GGA-PBE gives Ba2 Pt3 Si5 [Ibam] an atomic volume of 19.7 Å³ per atom. r²SCAN predicts that Pd5 Ti3 [P4/mmm] has a ΔH$_f$ of -0.63 eV/atom. GGA-PBEsol gives NdRhIn5 [P4/mmm] an atomic volume of 22.9 Å³ per atom. r²SCAN predicts that K3Cu3MnF12 [P-1] has a current spin polarization along the optimal direction of 0.0 %, a maximum altermagnetic spin splitting of 0.00 eV, an average altermagnetic (AM) splitting of opposite-spin bands of 0.000 eV and an energy by which the lowest altermagnetic ordering is favored over its best non-AM competitor of 0.0 meV per magnetic atom. r²SCAN gives Mo1 S6 Ta2 [P-62m] a net magnetic moment μ of 0.00 Bohr magnetons per atom. r²SCAN+rVV10 gives RbScS2 [R-3m] an atomic volume of 24.0 Å³ per atom. Experiment gives RbScS2 (R-3m) a volume of 23.98 Å³/atom (293 K, diffraction). HSE06 gives KSiBO4 [P63] a calculated minimum direct energy gap of 7.40 eV. PET-OMAD-S (machine-learned potential) predicts that Ag1 Al1 [R-3m] has a single-crystal elastic constant C44 of 34.45 GPa, a Poisson's ratio (Hill) of 0.353, an aggregate compressional wave velocity V$_P$ of 4.497 km s⁻¹, an isotropic aggregate V$_S$ of 2.144 km s⁻¹ and a θ$_D$ from the mean sound velocity of 283.2 K. GGA-PBE predicts that BeCo2O3 [Imm2] has a highest spin moment of any atom of 2.207 Bohr magnetons. phonons alone in r²SCAN, at 300 K predicts that Be1 Pt2 [I4/mmm] has an electron mean free path λ at 300 K (r2SCAN) of 17.1 nm. PBE0@PBE gives beta-Li$_3$Sb a calculated lowest direct band-gap energy E$_{dir}$ of 3.662 eV. In experiments on Li3Sb (Fm-3m), the smallest direct gap is 3.1 eV (film, optical). G0W0@HSE06 predicts that Ca1 H3 Li1 [R-3c] has a minimum direct G0W0 band gap (HSE06 starting point) of 4.75 eV and an E$_g$^dir − E$_g$ (HSE06+G0W0) of 0.03 eV. PBE+D3(BJ) predicts that B4 N3 P1 [P-6m2] has a single-crystal elastic constant C13 of -3.11 GPa, a single-crystal elastic constant C33 of 30.08 GPa and a single-crystal elastic constant C44 of 3.91 GPa. r²SCAN+rVV10 gives Bi1 Br1 Cl6 Pb2 [Immm] an atomic volume of 26.1 Å³ per atom. GGA-PBEsol gives Ba1 Bi1 Pt1 [P2$_1$3] a ΔH$_f$ of -0.69 eV/atom. GGA-PBEsol gives B6 O1 [R-3m] (-1% biaxial strain in the (0001) plane) a unit cell dimension a of 5.317 angstrom, a c-axis lattice parameter of 12.29 angstrom, a ρ of 2.678 g/cm³, an average nearest-neighbour interatomic distance of 1.565 angstrom, a minimum first-shell coordination distance d$_{min}$ of O of 1.473 angstrom and a maximum first-shell bond length around oxygen of 1.473 angstrom. As measured, unstrained B6 O1 (R-3m) has a = 5.367, c = 12.325 Å and a density of 2.601 g/cm³. HSE06@PBE predicts that SrPbF4 [P4/mmm] has a calculated band gap of 5.49 eV. r²SCAN gives Li2BaF4 [I-42d] a net magnetic moment μ of 0.00 Bohr magnetons per atom. GGA-PBEsol predicts that C1 Cd1 Se3 [R-3c] has a calculated band gap of 0.23 eV. r²SCAN predicts that Al2 Gd1 Si2 [P-3m1] has a bulk modulus B$_0$ of 81 GPa. r²SCAN+rVV10 predicts that Bi2 Na1 Rb1 [P4/mmm] has a minimum plasma energy over polarizations of 1.60 eV, a flat-surface solar absorptance of 30 %, a plasmonic figure of merit −ε′/ε″ at 555 nm of 5.52, a R(555 nm) of 71 % and a ΔR between polarizations at 555 nm of 73 points. GGA-PBEsol predicts that La2ScTiO6 [I4/m] has a density of states within about 0.4 eV of the Fermi energy of 0.384 states/eV per atom and a highest spin moment of any atom of 0.000 Bohr magnetons. GGA-PBEsol predicts that B2 TaMo has an atomic volume of 16.3 Å³ per atom. HSE06 gives Ag1 S3 Ta1 [Cmcm] a calculated band gap of 0.30 eV.